MgCO3 (R-3c, hexagonal axes, Z = 6, powder XRD) | experimental | unit-cell volume 279.2 Å³
YbCu4Ag (F-43m, Z = 4, powder XRD) | experimental | unit-cell volume 355.3 Å³
SmAsS (Pnma, Z = 4, high-resolution synchrotron powder X-ray diffraction) | experimental | unit-cell volume 259 Å³
Sr2MnGe2S6O (P-421m, 24 atoms per cell, 293 K, diffraction) | experimental | unit-cell volume 562 Å³
Ca2Al2SiO7 (gehlenite, P-421m, 24 atoms per cell) | experimental | unit-cell volume 300.4 Å³
ZnTe (F-43m, 8 atoms per cell) | experimental | unit-cell volume 225.6 Å³
NdAgP4O12 (P21/c, 72 atoms per cell, diffraction) | experimental | unit-cell volume 952.5 Å³
PrSi2 (I41/amd, 12 atoms per cell, diffraction) | experimental | unit-cell volume 235.2 Å³
Cu (fcc, Fm-3m, 4 atoms per cell, polycrystal, electrodeposited, 99.8% pure) | experimental | unit-cell volume 46.97 Å³
LaZn (CsCl type, Pm-3m, Z = 1, 298 K) | experimental | unit-cell volume 53.11 Å³
Cd2Os2O7 (pyrochlore, Fd-3m, 88 atoms per cell) | experimental | unit-cell volume 1049 Å³
TlPrTe2 (α-NaFeO2 type, R-3m, hexagonal axes, 12 atoms per cell) | experimental | unit-cell volume 442.1 Å³
Tm2Ge2O7 (P41212, Z = 4) | experimental | unit-cell volume 562.4 Å³
C3H2OS (C2221, Z = 16, 293 K, diffraction) | experimental | unit-cell volume 1257 Å³
CeCuGa3 (BaNiSn3-type tetragonal, I4mm, 10 atoms per cell, 10 K, neutron powder diffraction) | experimental | unit-cell volume 186.8 Å³
KNa2BO3 (Pmmn, Z = 2, diffraction) | experimental | unit-cell volume 188.4 Å³